Calculated properties

compound  symmetry  theory  remark  result  experimental value
KPdCr$_{2}$O$_{8}$  P$\bar{3}$  HSE  -  computed least direct gap 1.77 eV  -
BaZrN$_{2}$  P4/nmm  HSE  -  computed least direct gap 2.07 eV  smallest direct gap = 1.99 eV (298 K, diffuse reflectance)
Cs$_{3}$SrZn$_{2}$F$_{9}$  P$\bar{3}$m1  HSE  -  computed least direct gap 7.29 eV; computed band gap with spin-orbit coupling 7.28 eV  -
AuSBr  P21/c  HSE  -  computed least direct gap 1.97 eV; computed band gap with spin-orbit coupling 1.87 eV; computed least direct gap with spin-orbit coupling 1.95 eV  -
MnTe  F-43m  HSE06+D3  -  computed least direct gap 2.77 eV; computed band gap with spin-orbit coupling 2.62 eV; density 4.97 g/cm³  MnTe (hexagonal, P63/mmc): density = 6 g/cm³ (298 K); MnTe (zincblende, F-43m): band gap = 3.2 eV (film), band gap = 3.2 eV (film, metastable, MBE-grown)
RbPbScBr$_{6}$  P$\bar{3}$1c  HSE  -  computed least direct gap 4.29 eV; computed band gap with spin-orbit coupling 3.87 eV; computed least direct gap with spin-orbit coupling 3.87 eV  -
Pb$_{2}$NbO$_{2}$(SeO$_{3}$)$_{2}$Cl  P2$_{1}$  HSE06, corrected for spin-orbit coupling  -  computed least direct gap 3.81 eV  -
Cs2TaClF6  C2/m  HSE  -  computed least direct gap 4.64 eV; computed band gap with spin-orbit coupling 4.53 eV; computed least direct gap with spin-orbit coupling 4.53 eV  -
Nd$_{3}$GaO$_{6}$  Cmc2$_{1}$  HSE  4f levels left out  computed least direct gap 5.45 eV  -
RbNaPuF$_{6}$  P$\bar{3}$1c  HSE  -  computed least direct gap 3.97 eV  -
H2TeCl6  C2/c  HSE  -  computed least direct gap 3.80 eV; computed band gap with spin-orbit coupling 3.53 eV; computed least direct gap with spin-orbit coupling 3.53 eV  -
InAsO$_{4}$  I4$_{1}$/amd  HSE  -  computed least direct gap 3.86 eV; computed band gap with spin-orbit coupling 3.86 eV  -
Zn$_{2}$HfO$_{4}$  P4$_{1}$22  HSE  -  computed least direct gap 4.59 eV; computed band gap with spin-orbit coupling 4.59 eV; density 7.50 g/cm³; energy above competing phases 74 meV/atom  -
H$_{3}$BO$_{3}$  P3$_{2}$  r²SCAN+rVV10  -  computed least direct gap 6.84 eV  -
Na2AgCaF6  P1  HSE  -  computed least direct gap 2.92 eV  -
RbAl$_{2}$F$_{7}$  P2/m  HSE  -  computed least direct gap 9.27 eV; computed band gap with spin-orbit coupling 9.22 eV  -
ErBiO3  Pnma  HSE  4f levels left out  computed least direct gap 3.96 eV  -
NaAuI$_{2}$  R$\bar{3}$m  HSE  -  computed least direct gap 3.79 eV; computed band gap with spin-orbit coupling 3.10 eV; computed least direct gap with spin-orbit coupling 3.42 eV  -
C$_{14}$H$_{12}$ClNO  Pc  HSE  -  computed least direct gap 3.45 eV; computed band gap with spin-orbit coupling 3.34 eV  -
Ta$_{2}$O$_{5}$  C2  HSE  -  computed least direct gap 4.31 eV  Ta2O5 (Amm2): band gap = 4.0 eV (powder, diffuse reflectance)
monoclinic CuPrS2  P2_1/c  GW (G0W0@r²SCAN)  4f levels left out  computed least direct gap 1.93 eV; quasiparticle weight at valence top 0.72; quasiparticle weight at conduction bottom 0.78  -
Ba$_{2}$AgF$_{6}$  Cmce  HSE  -  computed least direct gap 2.88 eV  -
C$_{7}$H$_{6}$CuN$_{5}$  P2$_{1}$  HSE  -  computed least direct gap 3.21 eV; computed band gap with spin-orbit coupling 3.17 eV  -
Na$_{4}$Sr$_{3}$As$_{4}$  Immm  r²SCAN+rVV10  -  computed least direct gap 0.35 eV  -